DFT results

MnCo₃Ga₄ [Im-3m, no. 229] by OFR2 -> ΔE_f -0.2 eV/atom
Mg₄ZnCd₃Ga₄ [P-43m, no. 215] by HSE -> ΔE_f 0.0 eV/atom
Hf₂Sn₄Nb₂O₁₃ [P1, no. 1] by r²SCAN -> ΔE_f -2.5 eV/atom
Fe₂SiO₄ [R3m, no. 160] by r²SCAN -> ΔE_f -2.0 eV/atom [measured: Fe2SiO4 (Pnma): formation enthalpy = -1480 kJ/mol (298.15 K, HF solution calorimetry)]
Zr₃Ru₅Si₂ [P4/mbm, no. 127] by r²SCAN -> ΔE_f -0.8 eV/atom
Co₂NiAl₂ [R3m, no. 160] by r²SCAN -> ΔE_f -0.3 eV/atom
Fe4Co6Pd5Pt [P-1] by r2SCAN-L (remark: doubtful: it includes the strain energy of another functional's geometry) -> ΔE_f 0.1 eV/atom
Si₃(BO₃)₄ [F-43c, no. 219] by r2SCAN+rVV10 -> ΔE_f -2.7 eV/atom
Mg₂Zn₄Se₅Te [P3, no. 143] by PET-MAD-S 1.6 (machine-learned potential) -> ΔE_f -1.0 eV/atom
LaRu4P12 [Im-3] by PBE+D3 -> ΔE_f -0.8 eV/atom
Sc₂SiSe [R-3m, no. 166] by r²SCAN -> ΔE_f -1.3 eV/atom
B2 PdCu [Pm-3m] by PBEsol+SOC -> ΔE_f -0.1 eV/atom [measured: formation enthalpy = -25.3 kJ/mol]